We ran r²SCAN on the barium gold indium germanide Ba3AuIn3Ge2 (space group No. 189) and found that its imaginary part of the interband dielectric function at 3 eV is 10 and its imaginary part of the interband dielectric function at 5 eV is 4.8.

When PbSrTi2O6 (space group P4/mmm) (at 4 GPa) is calculated with r²SCAN (remark: doubtful), the hole conductivity effective mass (directional harmonic mean) is 1.383 mₑ.

When the Mg-Ga compound Mg5Ga2 (space group No. 72) is calculated with r²SCAN, from the optical spectrum, the intraband plasma frequency is 5.11 eV.

We ran r²SCAN on Ca3Cd2Ga (space group P-3m1) and found that its absorptive part ε2 of the interband dielectric function averaged from 800 to 2500 nm is 17.

We ran HSE06+SOC on holes in RbBrF6 (space group R-3m) (remark: The holes are so heavy that they may hop rather than move in bands, which the calculation assumes) and found that its S at carrier concentration 1e+18 cm⁻³ and T = 600 K is 818 uV/K, its S at carrier concentration 1e+19 cm⁻³ and T = 600 K is 620 uV/K, its S at carrier concentration 1e+20 cm⁻³ and T = 600 K is 421 uV/K and its S at carrier concentration 1e+21 cm⁻³ and T = 600 K is 222 uV/K.

We ran r²SCAN on the La-U-Tc compound La3U2Tc4 (space group No. 12) and found that its electronic density of states N(EF) with SO coupling is 1.00 per eV per atom.

When the cobalt boride CoB (space group No. 62) (ε_biax = +0.8% in the (001) plane) is calculated with PBEsol, the lowest zone-center optical phonon frequency (negative if imaginary) is 198.6 cm^-1.

We ran AM05 on the silver indium telluride AgInTe2 (space group No. 122) (+2.25% uniaxial strain parallel to [110]) (remark: without LO-TO splitting) and found that its highest Γ-point phonon frequency is 164 cm^-1. Measurements on unstrained AgInTe2 (I-42d) find a highest zone-centre phonon of 168 cm⁻¹ (far-infrared reflectivity).